Computed values

We ran r2SCAN+rVV10 on As2GaGeNaSi2 (R3m, No. 160) and found that its formation energy is -0.23 eV per atom.
We ran r2SCAN on Au2Cs2OTl2 (C2/m, No. 12) and found that its formation energy is -0.55 eV per atom.
When IrPtTi4 (P4/mmm, No. 123) is calculated with PBEsol, the formation energy is -0.72 eV per atom.
When CrIn3Na3O8 (R-3m, No. 166) is calculated with r2SCAN+U, the formation energy is -1.93 eV per atom.
When Sc4NiTe (Pnma) is calculated with r2SCAN+rVV10, the formation energy is -0.64 eV per atom.
When AlScTe2 (P-3m1, No. 164) (4/4 SL) is calculated with LDA, the formation energy is -0.76 eV per atom.
We ran r2SCAN+U on Na4MnO4 (Fmm2) and found that its formation energy is -1.59 eV per atom.
When Cu2GeSe2Te (Imm2, No. 44) is calculated with HSE06 (remark: doubtful: it includes the strain energy of another functional's geometry), the formation energy is -0.31 eV per atom.
When SSb4Se4Te (C2/m, No. 12) is calculated with rev-vdW-DF2, the formation energy is -0.23 eV per atom.
We ran HSE06+D3 on NiSO4 (Cmcm) (remark: D3 may have made this false) and found that its formation energy is -1.53 eV per atom. In experiments on NiSO4 (Cmcm), the formation enthalpy is -216 kcal/mol (298 K).
We ran PBEsol on AgZn2GaS4 (I-42m) and found that its formation energy is -0.66 eV per atom.
When HfIr4Zn2Ga (P4/mmm) is calculated with r2SCAN, the formation energy is -0.62 eV per atom.
When Ni3S2 (R32) is calculated with r2SCAN, the formation energy is -0.43 eV per atom. Experiment gives it a formation enthalpy of -216.3 kJ/mol (heazlewoodite, 298.15 K).
We ran LDA on Ni2GeSb (P-6m2) and found that its formation energy is -0.22 eV per atom.
We ran r2SCAN+U+rVV10 on Cl7Cs2Mn2 (Cmmm, No. 65) and found that its formation energy is -1.72 eV per atom.
We ran r2SCAN on Ga5InP3Sb3 (P3m1, No. 156) and found that its formation energy is -0.24 eV per atom.
When GaNbPd (P63/mmc, No. 194) is calculated with r2SCAN, the formation energy is -0.46 eV per atom.
When AsGa5P2Sb2 (I-4m2, No. 119) is calculated with PET-MAD-S 1.6 (machine-learned potential), the formation energy is -0.34 eV per atom.
We ran PBEsol on AuLiTlY (F-43m, No. 216) and found that its formation energy is -0.57 eV per atom.
We ran r2SCAN on A15 GaNb3 and found that its formation energy is -0.24 eV per atom.
We ran revPBE+D3 on Heusler Co2FeGe (Fm-3m, No. 225) and found that its formation energy is -0.24 eV per atom. As measured, it has a formation enthalpy of -46.39 kJ/mol (powder, 298 K, high-temperature direct synthesis calorimetry).
We ran r2SCAN on Fe6MgSc12 (Im-3, No. 204) and found that its formation energy is 0.04 eV per atom.
We ran PBEsol on ordered Ba0.5Sr0.25Ca0.25 (Cmmm, No. 65) and found that its formation energy is 0.02 eV per atom.
We ran PET-OMat-S (machine-learned potential) on CoIr8 (I4/mmm, No. 139) and found that its formation energy is 0.01 eV per atom.
When HfLi2 (P6/mmm, No. 191) is calculated with PET-MAD-S 1.6 (machine-learned potential), the formation energy is 0.45 eV per atom.
We ran r2SCAN on C2GaPV4 (P-6m2, No. 187) and found that its formation energy is -0.72 eV per atom.
We ran WC on ordered Si0.5Ge0.5 (P63/mmc, No. 194) and found that its formation energy is 0.29 eV per atom.
We ran r2SCAN on alpha-PbO2-type GeO2 (Pbcn) and found that its formation energy is -1.78 eV per atom. Measurements on GeO2 (phase not stated) find a formation enthalpy of -580 kJ/mol (298 K).
We ran vdW-DF2 on V2Pd5Rh (I4/mmm) and found that its formation energy is -0.17 eV per atom.
We ran r2SCAN on FePt5Ti4 (P4/mmm, No. 123) and found that its formation energy is -0.82 eV per atom.
We ran PET-MAD-S 1.6+D3(BJ) (machine-learned potential) on S2Se2SrY2 (P2/m, No. 10) (3/3 SL) and found that its formation energy is -2.39 eV per atom.
We ran r2SCAN on AuKNa2O2 (Pnnm, No. 58) and found that its formation energy is -1.21 eV per atom.